First-principles data

| formula | space group | system | theory | result | measured |
|---|---|---|---|---|---|
| triclinic Na2YKI5Br | P1, no. 1 | on the lattice of Na2YAgI5Br | LDA | calculated smallest direct gap 3.307 eV | - |
| tetragonal ScAl3 | I4/mmm, no. 139 | - | r2SCAN | bulk modulus 91 GPa | ScAl3 (L1_2, Pm-3m): bulk modulus 99 GPa (298 K) |
| interface of Ge with Zn0.0625Mg0.9375S0.8125Se0.1875, strained to GaAs (110) | - | - | HSE06 with spin–orbit coupling | hole barrier from the first layer into the second 2.926 eV; calculated first layer's gap 0.711 eV; calculated second layer's gap 4.054 eV | - |
| cubic Tl2UZrO6 | Fm-3m, no. 225 | - | r2SCAN | calculated least direct gap with spin-orbit coupling 0.80 eV | - |
| tetragonal CaIn4Ga2 | P4/nbm, no. 125 | - | r2SCAN | field gradient Vzz (Ca) -0.48 ×10²¹ V/m²; field gradient's asymmetry (Ca) 0.00; quadrupole coupling size (Ca) 0.478 MHz; highest NQR line (Ca) 0.102 MHz; field gradient Vzz (In) -12.1 ×10²¹ V/m²; field gradient's asymmetry (In) 0.81 | - |
| tetragonal LaAuZn2Ge | I4mm, no. 107 | - | r2SCAN | field gradient Vzz (La) 8.72 ×10²¹ V/m²; field gradient's asymmetry (La) 0.00; quadrupole coupling size (La) 43.4 MHz; highest NQR line (La) 9.30 MHz; field gradient's asymmetry (Zn) 0.99 | - |
| orthorhombic LaAu10Bi | Pmmm, no. 47 | - | r2SCAN | electrons per atom (filled shells, Bi 6s) 2.0; band centre from the Fermi level (filled shells, Bi 6s) -10.93 eV; electrons per atom (filled shells, Bi 6p) 3.3; band centre from the Fermi level (filled shells, Bi 6p) -2.55 eV | - |
| SC16 GaAs | Pa-3, no. 205 | - | r2SCAN+D3(BJ)-ATM | volume 20.8 Å³/atom | GaAs (F-43m): volume 22.59 Å³/atom (diffraction) |